Computed values

Compound; Symmetry; System; Method; Remark; Result; experiment
C₅H₃NI₂; No. 42; -; r²SCAN+rVV10; -; volume 15.8 Å³ per atom; volume = 16.30 Å³/atom (148 K, diffraction)
orthorhombic BiTaO₄; -; -; r2SCAN; -; "percent change of axes for 1 percent of volume (a) 0.29; percent change of axes for 1 percent of volume (b) 0.35; percent change of axes for 1 percent of volume (c) 0.35"; -
SrB2O4; Cccm; -; PBEsol; without LO-TO splitting; top optical phonon 1225 cm⁻¹; -
TiRu₂Al₅; No. 8; -; PBEsol; -; volume 14.8 Å³ per atom; -
GaAlO₃; No. 33; -; r2SCAN; -; computed band gap 4.35 eV; GaAlO3 (alloy, R-3c): band gap = 6.45 eV (film, XPS energy-loss onset)
wolframite-type ScTaO₄; -; gap: HSE06, wavelength: 265, thickness: 500; r2SCAN; -; computed Kane energy of the transition across the least direct gap 0.33 eV; -
IrPtAl₄; No. 12; -; r2SCAN; -; "density of states within about 0.2 eV of the Fermi level 0.240 states/eV per atom; Drude plasma energy (mean over directions) 4.255 eV; resistivity times mean free path, ρλ (mean over directions) 20.09 10⁻¹⁶ Ω m²"; -
Cu₂PuS₃; No. 11; -; r²SCAN+rVV10; -; site moments (Pu) 4.20 μB; -